Simulation summary

DFT-PBEsol predicts that a neutral S interstitial in K2HSBr in P21/m (40-atom cell, from the pure elements) has an energy of formation of 0.73 eV.

HSEsol gives TaCl5 (tantalum pentachloride) in C2/m a theoretical minimum direct band gap of 4.09 eV.

HSE06+BSE gives AgPbIrH6 in P3m1 an index of refraction n at a wavelength of 589 nm accounting for electron-hole attraction of 2.943.

DFT-r2SCAN gives C15 RbBi2 a length of lattice vector a of 9.603 angstrom. In the lab, it shows a = 9.609 Å (C15).

DFT-r2SCAN gives Pd6SnBi2 in I4mm a mean Bader basin volume V_Bader of Pd of 17.5 Å^3, a mean Bader basin volume V_Bader of Sn of 15.7 Å^3 and a mean Bader basin volume V_Bader of Bi of 26.7 Å^3.

DFT-r2SCAN gives the La4ZnIn3 (100) surface in P4/mmm (terminated by a half-occupied layer of La, with ZnIn3 beneath) an isotropic surface stress f (tensile positive) of 0.7 N/m.

DFT-r2SCAN predicts that Y2NiRhBi2 in P-4m2 has an E_form of -0.80 eV per atom.

r2SCAN+rVV10 predicts that Ca3Bi2Te6 in R-3m has a single-axis rms displacement u_rms (Ca, 298 K) of 0.108 angstrom, a single-axis rms displacement u_rms (Bi, 298 K) of 0.117 angstrom and a single-axis rms displacement u_rms (Te, 298 K) of 0.104 angstrom.

r2SCANh predicts that spinel germanium nitride has a length of lattice vector a of 8.184 angstrom. Measurements on it find a = 8.213 Å (powder, X-ray diffraction).

DFT-r2SCAN predicts that BaSn2O3 in C2/c has a wavenumber of the most intense infrared band of 415 1/cm, an integrated molar absorption coefficient of the strongest IR band of 1319 km/mol, a total infrared intensity of 4466 km/mol and a highest polar longitudinal optical phonon frequency of 673 1/cm.

DFT-r2SCAN predicts that RhPt9Zn2 in P4/mmm has an abs(m_spin) on Rh (SOC) of 0.73 μB.

r2SCAN+U gives CuNi2IrO6 in P1 an energy above the convex hull of 67 meV atom⁻¹, a ρ_calc of 7.67 g/cm3 and a SOC-corrected formation energy of -0.954 eV per atom.

DFT-r2SCAN gives a (111) slab of Ni (nickel) (slab: large) a DFT-r2SCAN COOH adsorption energy of -1.24 eV, a DFT-r2SCAN HCOO adsorption energy of -1.78 eV and an E_ads(COOH) − E_ads(HCOO) (r2SCAN) of 0.53 eV.

DFT-r2SCAN predicts that Sc7Pt3 in P6_3mc has a magnetic moment of 0.29 μ_B/atom.

DFT-r2SCAN predicts that CaAu2Al in R-3m has an interband contribution to ε2 at 3 eV of 5.8 and an interband contribution to ε2 at 5 eV of 5.9.

r2SCANh gives RaCd30SeS30 in R-3 a ρ_calc of 6.00 g/cm3 and a decomposition energy (negative if stable) of 104 meV atom⁻¹.

DFT (LDA) gives a neutral Ag-on-Ca antisite in Ca2LaAgF8 in I4/mmm (24-atom cell) a net spin magnetisation per cell of 1 μB and a largest single-site spin moment (m_max) of 0.242 μB.

DFT-r2SCAN gives Zr2CSb in P6_3/mmc an electron–phonon coupling constant λ of 0.58, a partial λ of the lowest three phonon branches relative to λ_tot of 29 %, a superconducting transition temperature of 2.5 K, an anisotropic superconducting transition temperature of 2.6 K, a superconducting transition temperature from the McMillan formula of 2.9 K and an Allen-Dynes superconducting critical temperature of 3.0 K.

DFT-PBEsol gives Au4Pd3 in I4/mmm (at the lattice parameters of Au4Cu3) a mean density of states in a window of roughly ±0.2 eV centred on EF of 0.658 states/eV per atom.

DFT-r2SCAN predicts that Mn2Co3Ga in Cmmm has a G-modulus of 100 GPa and an E of 249 GPa.

DFT-r2SCAN gives Tm2NiSn6 in Cmmm a mean Bader basin volume V_Bader of Tm of 17.3 Å^3, a mean Bader basin volume V_Bader of Ni of 15.0 Å^3 and a mean Bader basin volume V_Bader of Sn of 27.1 Å^3.

DFT-r2SCAN gives TiCu4ZnAl2 in P4/mmm a mean net atomic charge of Ti from Bader analysis of 1.31 e, a mean net atomic charge of Cu from Bader analysis of -0.97 e, a mean net atomic charge of Zn from Bader analysis of 0.12 e and a mean net atomic charge of Al from Bader analysis of 1.23 e.

r2SCAN with HSE06 band edges gives Cd_{S} in zinc blende cadmium sulfide (growth conditions giving the lowest defect formation energy) a formation energy with the Fermi level at midgap of 1.14 eV.

DFT-PBEsol gives the Fe4Ir (110) surface in I4/m (thickness t = 4.6 Å) a magnetic moment of 2.37 μ_B/atom.

r2SCAN+rVV10 predicts that amorphous Si oxynitride with 14% N (remark: a learned potential made the glass; the cells have voids; this method failed its lab check; its conductivities tend to be low) has an Allen-Feldman thermal conductivity at 100 K of 0.449 W/mK, an Allen-Feldman thermal conductivity at 150 K of 0.651 W/mK, an Allen-Feldman thermal conductivity at 200 K of 0.796 W/mK, an Allen-Feldman thermal conductivity at 250 K of 0.902 W/mK, an Allen-Feldman thermal conductivity at 400 K of 1.09 W/mK and an Allen-Feldman thermal conductivity at 500 K of 1.16 W/mK.

DFT-HSE06 gives YAlGeO5 in Pbam a theoretical bandgap of 5.91 eV.

DFT-HSE06 gives Pb_{Bi} in BiSbTe3 in P2/m a charge-state transition level (0/1-) referenced to the VBM of 0.00 eV and a charge-state transition level (0/1-) under the CBM of 0.64 eV.

r2SCAN+U predicts that NaUCl5 in C2/c has a density of states effective mass for electrons of 29 m₀, an electron effective density of states (Nc) at 300 K of 3.8e+21 per cm³, an energy distance to the next-lowest conduction band with the same spin orientation of 0.34 eV, an effective hole mass of 43 m₀, a hole density-of-states effective mass of 16 m₀ and a valence-band effective DOS at 300 K of 1.7e+21 per cm³.

r2SCAN with HSE06 band edges predicts that O_{As} in NaCdAs in Pnma has a charge-state transition level (1+/0) referenced to the VBM of 0.23 eV and a charge-state transition level (1+/0) under the CBM of 0.00 eV.

DFT-r2SCAN predicts that ZrMo2O8 in Pmn21 has a conduction-band effective mass of 0.98 m₀.

DFT-r2SCAN gives the Co21Sn2B6 (100) surface in Fm-3m an E_surf of 2.15 J/m².

r2SCAN with spin–orbit coupling predicts that RbAl(SeO4)2 in P-3m1 has a spin splitting of the valence band of 0.00 meV, a valence-band spin-splitting coefficient α of 0.00 eV Å, a conduction-band spin splitting of 0.00 meV and a spin-splitting parameter α of the conduction band of 0.00 eV Å.